[r2SCAN] LaFe4Ge6 (space group I-42m): energy above hull = 120 meV/atom, cohesive energy = 4.29 eV/atom, states at Fermi level = 0.11 per eV per atom, unenhanced Sommerfeld coefficient = 3.0 mJ/(mol K²), density = 7.49 g/cm³
[r2SCAN+rVV10] Mg(BF4)2 (space group C2/m): vibrational entropy (50 K) = 21 J/(mol K), vibrational entropy (100 K) = 65 J/(mol K), vibrational entropy (200 K) = 146 J/(mol K), vibrational entropy (298 K) = 212 J/(mol K), vibrational entropy (600 K) = 363 J/(mol K), vibrational entropy (1000 K) = 491 J/(mol K)
[r2SCAN+rVV10, harmonic] Cs7Ag4 (space group C2/m): ratio of the lowest phonon gap's upper edge to its lower (1 if there is no gap) by r2SCAN = 1, zero-point energy by r2SCAN = 9.9 meV per atom, vibrational entropy at 298 K by r2SCAN = 747 J/(mol K)
[r2SCAN] La8IrPt2 (space group C2/m): energy above hull = 42 meV/atom, cohesive energy = 5.20 eV/atom, states at Fermi level = 0.91 per eV per atom, unenhanced Sommerfeld coefficient = 23.5 mJ/(mol K²), density = 7.75 g/cm³, formation energy with spin-orbit coupling = -0.647 eV/atom
[r2SCAN] Ca2CuZn3Ge4 (space group P-4m2): energy above hull = 38 meV/atom, cohesive energy = 3.17 eV/atom, states at Fermi level = 0.24 per eV per atom, unenhanced Sommerfeld coefficient = 5.7 mJ/(mol K²), density = 5.62 g/cm³
[r2SCAN, harmonic, at constant volume] Be3ScN3 (space group P63/mmc): harmonic heat capacity at 298 K by r2SCAN = 105.0 J/(mol K)
[PBEsol+DMFT] Ru3Cu2Co2 (space group C2/m): electronic heat capacity coefficient γ = 36.911 mJ/(mol K²)
[r2SCAN] Mn3Ni9Ga4 (space group P4/mmm): energy above hull = 7 meV/atom, cohesive energy = 4.29 eV/atom, states at Fermi level = 0.37 per eV per atom, unenhanced Sommerfeld coefficient = 13.9 mJ/(mol K²), density = 8.58 g/cm³
[r2SCAN] VAl10 (space group Fd-3m): isochoric heat capacity (50 K) = 34 J/(mol K), isochoric heat capacity (100 K) = 118 J/(mol K), isochoric heat capacity (200 K) = 210 J/(mol K), isochoric heat capacity (298 K) = 242 J/(mol K), isochoric heat capacity (600 K) = 265 J/(mol K), isochoric heat capacity (1000 K) = 271 J/(mol K)
[r2SCAN] Mg8PtIn2 (space group Immm): energy above hull = 14 meV/atom, cohesive energy = 2.48 eV/atom, states at Fermi level = 0.33 per eV per atom, unenhanced Sommerfeld coefficient = 8.6 mJ/(mol K²), density = 4.40 g/cm³, formation energy with spin-orbit coupling = -0.284 eV/atom
[r2SCAN] YPdCuSn (space group F-43m): energy above hull = 105 meV/atom, cohesive energy = 4.48 eV/atom, states at Fermi level = 0.32 per eV per atom, unenhanced Sommerfeld coefficient = 3.00 mJ/(mol K²), density = 8.40 g/cm³, formation energy with spin-orbit coupling = -0.633 eV/atom
[PBEsol+DMFT] TiVN2 (space group R-3m), -1.5% biaxial strain in the (0001) plane: electronic heat capacity coefficient γ = 8.716 mJ/(mol K²)
[r2SCAN] In2S3 (space group C2/m): lowest optical phonon at the zone centre (negative if imaginary) = 42.84 cm⁻¹, mean linear thermal expansion coefficient at 300 K = 15.84 10⁻⁶/K, mean Grüneisen parameter at 300 K = 1.394, heat capacity at constant pressure at 300 K = 118.00 J/(mol K), entropy at 298.15 K = 165.35 J/(mol K); vs experimental value: In2S3 (I41/amd): heat capacity = 118 J/(mol K) (298.15 K), standard entropy = 163.6 J/(mol K) (298.15 K, evaluated compilation); In2S3 (tetragonal beta, ordered-vacancy defect spinel, I41/amd): linear thermal expansion coefficient = 6.7 10⁻⁶/K (along c, 309 to 704 K, temperature-dependent synchrotron powder XRD)
[r2SCAN, quasi-harmonic to first order, at constant pressure, with the electrons' part, if any] cubic perovskite SrFeO3 (space group Pm-3m): heat capacity at constant pressure at 300 K by r2SCAN = 109.0 J/(mol K)
[r2SCAN] Y5ZrAg4 (space group P4/mmm): energy above hull = 39 meV/atom, cohesive energy = 4.00 eV/atom, states at Fermi level = 0.71 per eV per atom, unenhanced Sommerfeld coefficient = 16.7 mJ/(mol K²), density = 6.51 g/cm³
[r2SCAN] ErSi (space group Cmcm): energy above hull = 0.0 meV/atom, states at Fermi level = 0.45 per eV per atom, unenhanced Sommerfeld coefficient = 2.12 mJ/(mol K²), density = 7.79 g/cm³; vs experimental value: density = 7.852 g/cm³ (TlI type, X-ray)